CdScAsSe [R3m] was studied in DFT-LDA, where its formation energy from the elements equals -0.7 eV per atom.

Na2WO4 [Fd-3m] was studied in rVV10, where its formation energy from the elements equals -2.3 eV per atom. As measured, it has a formation enthalpy of -2.2828 eV/atom (cubic, 298 K).

Within r2SCAN meta-GGA, hexagonal Ge2Pd6Si [P-62m, hexagonal] is found to have a formation energy from the elements of -0.6 eV per atom.

Within r²SCAN+D3(BJ), orthorhombic AlAs5Ga4 [Imm2, orthorhombic] is found to have a formation energy from the elements of -0.5 eV per atom.

Within r²SCAN+D3(BJ), C7H3F2As [P21/m] is found to have a formation energy from the elements of -0.1 eV per atom.

Cu3Ge2Sb5 [I-43m] was studied in r²SCAN+rVV10, where its formation energy from the elements equals 0.3 eV per atom.

trigonal LaPdRhSn [P-3m1, trigonal] was studied in r2SCAN meta-GGA, where its formation energy from the elements equals -0.8 eV per atom.

Within r2SCAN meta-GGA, Sc2Nb3Si4 [P21/c] is found to have a formation energy from the elements of -0.9 eV per atom.

orthorhombic Ag5AlZn2 [Pbam, orthorhombic] was studied in r2SCAN meta-GGA, where its formation energy from the elements equals 0.0 eV per atom.

orthorhombic Mo9TaTi2 [Immm, orthorhombic] was studied in HSE06 hybrid DFT, where its formation energy from the elements equals -0.1 eV per atom.

BaV3O8 [C2/m] was studied in BEEF-vdW, where its formation energy from the elements equals -2.6 eV per atom.

L12 Rh3Th was studied in r²SCAN, corrected for spin-orbit coupling, where its formation energy from the elements equals -0.7 eV per atom. In experiments on it, the formation enthalpy is -241 kJ/mol, or -0.625 eV/atom (high-temperature direct synthesis calorimetry).

Within r2SCAN meta-GGA, tetragonal B2CoNbNi [I-4m2, tetragonal] is found to have a formation energy from the elements of -0.5 eV per atom.

Within GGA-PBEsol, In2Cu5Ir5 [P2/m] (1 + 1 superlattice) is found to have a formation energy from the elements of 0.4 eV per atom.

Within r²SCAN+D3(BJ)-ATM, orthorhombic Al4GaP3Se3 [Pmm2, orthorhombic] is found to have a formation energy from the elements of -0.8 eV per atom.

orthorhombic BiLa2Te5 [Amm2, orthorhombic] was studied in r²SCAN+rVV10, where its formation energy from the elements equals -1.2 eV per atom.